PBE run on Ca5Sb3H (space group P6_3/mcm, hexagonal) finished: volume = 26.8 Å³ per atom
r2SCAN run on CuNpF6 (space group I4/m, tetragonal) finished: calculated minimum direct band gap = 0.81 eV
r²SCAN+rVV10 run on CsCdSb (space group P6_3/mmc, hexagonal) finished: total magnetic moment per atom = 0.00 μB/atom
r2SCAN run on CsYZr2O6 (space group Cm) finished: ΔE_f = -3.38 eV/atom
PBE run on cryolite-type Na3DyCl6 (space group P21/c) finished: density = 2.80 g cm⁻³, E_compound − E_competing phases = 0 meV per atom
vdW-DF-cx run on BN (space group Fmm2, orthorhombic), ε_biax = -0.5% in the (010) plane finished: volume = 8.6 Å³ per atom; vs experiment: unstrained BN (F-43m): volume = 5.91 Å³/atom (diffraction)
rev-vdW-DF2 run on KYF4 (space group R-3m), (11-20) surface, 4.0 Å film finished: surface IP = 8.05 eV
WC run on half-Heusler ScPdSb finished: volume = 20.8 Å³ per atom
r²SCAN+U run on Mn2O3 (space group R-3, rhombohedral) finished: density = 5.11 g cm⁻³; vs experiment: Mn2O3 (phase not stated): density = 4.8 g/cm³
r2SCAN run on half-Heusler LiZnSb finished: density = 5.05 g cm⁻³, atomization energy per atom = 2.31 eV/atom; vs experiment: LiZnSb (GaGeLi type, P63mc): density = 5.222 g/cm³
r2SCAN run on Cd2SeTe (space group R3m, rhombohedral) finished: volume = 32.1 Å³ per atom
r2SCAN run on KGeP (space group P6_3mc, hexagonal) finished: calculated bandgap energy = 1.01 eV
r2SCAN run on NaCo2CrS4 (space group P3m1, trigonal) finished: density = 3.72 g cm⁻³, E_compound − E_competing phases = 24 meV per atom, atomization energy per atom = 4.09 eV/atom
r²SCAN with the coupling to phonons run on ZrTc2 (space group Fd-3m, cubic) finished: r2SCAN Sommerfeld coefficient = 21.89 mJ/(mol K²)
r2SCAN run on Hf2Ge (space group I4/mcm, tetragonal) finished: volume = 19.2 Å³ per atom
r2SCAN run on NaNCO (space group R3m, rhombohedral), pressure: 2.5 GPa finished: directional harmonic mean hole mass ⟨1/m_h*⟩⁻¹ = 2.113 m₀
r2SCAN run on Mn5Co8Ge3 (space group I4/mmm) finished: density = 8.71 g cm⁻³, atomization energy per atom = 4.34 eV/atom, density of states at the Fermi energy = 0.35 per eV per atom
PET-OMAD-S (machine-learned potential) run on LaScP2 (space group P4/mmm) finished: polycrystalline transverse sound velocity = 2.750 km/s, elastic Debye temperature θ_D = 321.7 K
r2SCAN run on Ba2ZnAs2 (space group Ibam, orthorhombic) finished: calculated minimum direct band gap = 1.07 eV
r²SCAN+U run on CoPt2O3 (space group C2, monoclinic) finished: largest atomic magnetic moment = 2.56 Bohr magnetons, magnetisation μ_0M = 0.26 T, absolute spin polarisation at the Fermi level = 1 %, lowest energy among non-FM spin configurations, referenced to FM = 290.1 meV per magnetic atom
the study of a defect (r²SCAN, against HSE06's band edges, with one trapped carrier's self-interaction removed) run on β-Ga2O3 (space group C2/m, monoclinic), point defect Mg(Ga) finished: energy of formation of the defect with the Fermi energy at the gap centre, in the growth limit that favours it = 1.02 eV
r2SCAN run on Sr3(SO4)2(TeO3) (space group P1, triclinic) finished: ΔE_f = -2.27 eV/atom
HSE06 run on KInO2 (space group R-3m, rhombohedral) finished: volume = 14.5 Å³ per atom
r²SCAN, from the Fermi surface run on K3Pd6B2 (space group R-3m, rhombohedral) finished: mean plasma frequency = 3.19 eV